{"compound": "Ca6ZrSe2S6", "space_group": "Fm-3m", "method": "HISS+SOC", "mean atomic volume [Å3/atom]": 25.1}
{"compound": "Ba2Ca3Al5Si5", "space_group": "P-6m2, hexagonal", "method": "r2SCAN", "absorption cross section per particle volume (C_abs/V) for a small sphere immersed in water, 400 to 700 nm [μm²/μm³]": 13, "absorption cross section per particle volume (C_abs/V) for a small sphere immersed in water, 700 to 1350 nm [μm²/μm³]": 8.6}
{"compound": "PbFCl-type calcium hydride chloride", "method": "r2SCAN+rVV10", "mean atomic volume [Å3/atom]": 16.4, "expt.": "volume = 16.96 Å³/atom (diffraction)"}
{"compound": "Sc8AlInBi2N4", "space_group": "Imm2", "system": "+2% biaxial strain in the (001) plane", "method": "PET-OMAD-S (machine-learned potential)", "strain energy [meV/atom]": 8.040, "mean biaxial stress (tension positive) [GPa]": 3.679}
{"compound": "Zr3TaSn2", "space_group": "P-3m1, trigonal", "method": "PET-OMAD-S (machine-learned potential)", "wavenumber of the lowest-lying optical phonon at the Brillouin zone centre (negative if imaginary) [cm⁻¹]": 68.36}
{"compound": "BaGa2Sb2", "space_group": "Pnma, orthorhombic", "method": "r2SCAN+rVV10", "shear elastic modulus [GPa]": 29, "Young's modulus E [GPa]": 71}
{"compound": "BaGeTeO6", "space_group": "P-6c2, hexagonal", "system": "Ni_Te", "method": "r2SCAN with HSE06 band edges", "remark": "further charges may be stable", "(+/0) donor level above the valence band [eV]": 0.86, "donor ionization energy (+/0) [eV]": 4.09, "acceptor ionization energy (0/-) [eV]": 1.72, "(0/-) acceptor level below the conduction band [eV]": 3.23, "(-/2-) double acceptor level above the valence band [eV]": 2.65, "(-/2-) double acceptor level below the conduction band [eV]": 2.30}
{"compound": "Ti3O", "space_group": "P312, trigonal", "method": "r2SCAN", "bulk modulus B0 [GPa]": 166}
{"compound": "La2ZnRhO6", "space_group": "P21/c", "system": "(11-3) surface, ending in O over 3 O", "method": "r2SCAN", "outward relaxation of surface O atoms relative to the slab center [angstrom]": -0.18}
{"compound": "YAlGe", "space_group": "P-6m2", "method": "r2SCAN", "electron-phonon resistivity at 300 K [μΩ cm]": 39.5}
{"compound": "KLi4Pd3F12", "space_group": "Im-3, cubic", "method": "HSE06", "largest unsigned sphere-projected magnetic moment among palladium sites [μB]": 0.21}
{"compound": "ScRhIn", "space_group": "Pnma, orthorhombic", "method": "r2SCAN", "main component Vzz of the EFG tensor at In [×10²¹ V/m²]": -15.4, "(Vxx − Vyy)/Vzz at the In site": 0.05, "magnitude of e²qQ/h at the In site [MHz]": 287, "highest In NQR frequency [MHz]": 47.8}
{"compound": "Sr2Y2Si2O", "space_group": "I4/mmm, tetragonal", "method": "r2SCAN", "remark": "metallic, and in good metals electrons carry most of the heat", "bulk modulus divided by modulus of rigidity": 1.37, "vl [km/s]": 5.49, "vt [km/s]": 3.34, "vm [km/s]": 3.69, "θD [K]": 374, "κL,min [W/m-K]": 0.78}
{"compound": "ordered Mg0.5Hg0.5O", "space_group": "C2/c, monoclinic", "system": "conduction electrons", "method": "r2SCAN + spin-orbit coupling", "max. power factor/τ (Seebeck magnitude ≥ 100 μV/K, T = 300 K) [×10¹⁰ W/(m K² s)]": 3.8, "max. power factor/τ (Seebeck magnitude ≥ 100 μV/K, T = 600 K) [×10¹⁰ W/(m K² s)]": 20}
{"compound": "Cd2BeO3", "space_group": "Cmc21, orthorhombic", "method": "r2SCAN", "remark": "signs depend on the cell's orientation", "EO coefficient r33 [pm/V]": -3.25, "EO coefficient r13 [pm/V]": 2.40, "EO coefficient r51 [pm/V]": 1.69, "EO coefficient r23 [pm/V]": 0.96, "EO coefficient r42 [pm/V]": 0.58}
{"compound": "Cu(001)/TaN-terminated TaN(11−21) (ε-TaN structure)", "method": "r2SCAN+rVV10", "separation work [J/m²]": 2.59, "work of adhesion (capped at twice the metal surface energy) [J/m²]": 2.59, "contact angle [deg]": 74, "interfacial separation [angstrom]": 1.96}
{"compound": "Ti2V2Mo3", "space_group": "R-3m, rhombohedral", "method": "r2SCAN", "calculated band gap Eg [eV]": 0.00}
{"compound": "La2NiCoO6", "space_group": "R-3, rhombohedral", "method": "r2SCAN+U and HSE06", "ε(0)": 24.6}
{"compound": "w-aluminium nitride", "system": "Fe_i", "method": "r2SCAN with HSE06 band edges", "E_ZPL (hole capture, initial charge 0) [eV]": 3.81, "reorganisation energy λ for hole capture by a centre of charge 0 [eV]": 1.27, "⟨ħω⟩ (h⁺ capture, initial q = 0) [meV]": 61, "Huang–Rhys factor (lower bound) for hole capture in the 0 charge state": 20.6, "emission peak energy for radiative hole capture in charge state 0 [eV]": 2.54}
{"compound": "cubic ScPtSb(110)/cubic InSb(110) junction", "method": "r2SCAN+rVV10", "ideal work of separation (W_sep) [J/m²]": 1.66, "minimum atom–atom distance between film and substrate [angstrom]": 2.74, "interface dipole [eV]": 0.0921}
{"compound": "Mn2Co2Ir2AlSi", "space_group": "P-4m2", "method": "r2SCAN + spin-orbit coupling", "m_orb(Si) for M ∥ [110] [μB]": 0.002}
{"compound": "V2NiPt3Si6", "space_group": "Fmm2, orthorhombic", "method": "PET-OMat-S (machine-learned potential)", "bulk modulus B0 [GPa]": 156}
{"compound": "CaRuIrB2", "space_group": "I-4m2, tetragonal", "method": "r2SCAN", "mean Bader effective charge QB of Ca [e]": 1.46, "mean Bader effective charge QB of Ru [e]": -0.35, "mean Bader effective charge QB of Ir [e]": -0.86, "mean Bader effective charge QB of B [e]": -0.12}
{"compound": "Hg3Zn3S5Se", "space_group": "P3m1, trigonal", "method": "r2SCAN", "wavenumber of the lowest-lying optical phonon at the Brillouin zone centre (negative if imaginary) [cm⁻¹]": 20.25}
{"compound": "cubic diamond (carbon)", "system": "B_C–Si_C", "method": "HSE06", "association energy for B_C⁻ + Si_C⁰ + 2 h⁺ -> (B_C-Si_C)⁺ (energy released on pairing) [eV]": 0.65, "association energy for B_C⁻ + Si_C⁰ + h⁺ -> (B_C-Si_C)⁰ (energy released on pairing) [eV]": 0.30, "association energy for B_C⁻ + Si_C⁰ -> (B_C-Si_C)⁻ (energy released on pairing) [eV]": -1.20}
{"compound": "P-43m Cu3TaTe4(110) on P4/mmm K2PtCl4(201)", "method": "r2SCAN+rVV10", "minimum atom–atom distance between film and substrate [angstrom]": 2.21}
{"compound": "delafossite copper(I) gallium oxide", "space_group": "R-3m, rhombohedral", "method": "DD-r2SCANH with spin-orbit coupling", "calculated band gap Eg [eV]": 2.91, "expt.": "band gap = 2.55 eV (powder, optical absorption)"}
{"compound": "PtZnSi", "space_group": "F-43m, cubic", "method": "PBEsol", "mean atomic volume [Å3/atom]": 16.1}
{"compound": "ilmenite-type magnesium metagermanate", "space_group": "R-3, rhombohedral", "system": "Ge_Mg", "method": "r2SCAN with HSE06 band edges", "remark": "further charges may be stable", "emission FWHM at 300 K for hole capture in charge state 0 [eV]": 0.71}
{"compound": "Mg2Ir5SnB2", "space_group": "P4/mbm, tetragonal", "method": "r2SCAN", "mean Bader effective charge QB of Mg [e]": 1.67, "mean Bader effective charge QB of Ir [e]": -0.90, "mean Bader effective charge QB of Sn [e]": 0.87, "mean Bader effective charge QB of B [e]": 0.16}
{"compound": "Bi2InS4Cl", "space_group": "C2/m, monoclinic", "method": "r2SCAN+rVV10", "bulk modulus divided by modulus of rigidity": 1.74, "vl [km/s]": 3.74, "vt [km/s]": 2.13, "vm [km/s]": 2.37, "θD [K]": 247, "κL,min [W/m-K]": 0.55}
{"compound": "MnSb4O12", "space_group": "P1, triclinic", "method": "r2SCAN+U", "mean atomic volume [Å3/atom]": 11.8}